Formation energy: theory against experiment

BaUO4 (Pbcm). Calculations give -3.479 eV/atom with r²SCAN+rVV10, -3.387 eV/atom with DFT-HSE06 and -3.225 eV/atom with DFT-PBEsol. Experiment gives -1988.2 kJ/mol, or -3.4344 eV/atom (formation enthalpy, 298 K).

cotunnite PbCl2 (Pnma). Calculations give -1.197 eV/atom with DFT-PBE, -1.199 eV/atom with DFT-HSE06 and -1.372 eV/atom with DFT-r2SCAN. In the lab it is -359.6 kJ/mol, or -1.242 eV/atom (formation enthalpy, PbCl2 structure) and -359 kJ/mol, or -1.24 eV/atom (formation enthalpy, standard enthalpy quoted from a thermochemical table).

Sb2Te3 (R-3m). Calculations give -0.137 eV/atom with vdW-DF-cx, -0.127 eV/atom with HSE06+D3 and -0.125 eV/atom with DFT (LDA). In the lab it is -56.5 kJ/mol, or -0.117 eV/atom (formation enthalpy, rhombohedral, 298 K) and -13.9 kcal/mol, or -0.121 eV/atom (formation enthalpy, 298 K, EMF).

ThB4 (P4/mbm). Calculations give -0.652 eV/atom with DFT-r2SCAN, -0.621 eV/atom with DFT-PBE and -0.664 eV/atom with r²SCAN+rVV10. In the lab it is -217 kJ/mol, or -0.45 eV/atom (formation enthalpy, 298 K), -52 kcal/mol, or -0.451 eV/atom (formation enthalpy, tetragonal, D1e type, 298 K), -218 kJ/mol, or -0.452 eV/atom (formation enthalpy) and -217.6 kJ/mol, or -0.4511 eV/atom (formation enthalpy, tetragonal, 298 K).

CrSi (P213). Calculations give -0.335 eV/atom with DFT (LDA), -0.286 eV/atom with DFT-PBE and -0.366 eV/atom with DFT-PBEsol. Experiment gives -53.3 kJ/mol, or -0.276 eV/atom (formation enthalpy, 298 K, Knudsen effusion mass spectrometry) and -15 kcal/mol, or -0.325 eV/atom (formation enthalpy, 298 K).

LiTl (Pm-3m). Calculations give -0.307 eV/atom with DFT (LDA), -0.258 eV/atom with DFT-PBEsol and -0.251 eV/atom with DFT-r2SCAN. Experiment gives -53.55 kJ/mol, or -0.2775 eV/atom (formation enthalpy, 293 K, quoted from Kubaschewski) and -53.6 kJ/mol, or -0.278 eV/atom (formation enthalpy, β-brass type, 298 K).

NaCl-type LiI. Calculations give -1.342 eV/atom with PBE0, -1.327 eV/atom with DFT-HSE06 and -1.392 eV/atom with DFT-PBEsol. In the lab it is -64.6 kcal/mol, or -1.4 eV/atom (formation enthalpy, NaCl type, 298 K).

hexachlorobenzene (C6Cl6). Calculations give -0.188 eV/atom with rVV10, -0.163 eV/atom with r²SCAN+D3(BJ)-ATM and -0.159 eV/atom with PET-MAD-S 1.6+D3(BJ) (machine-learned potential). Measurements give -127.6 kJ/mol, or -0.1102 eV/atom (formation enthalpy, 298 K, quoted from CRC Handbook).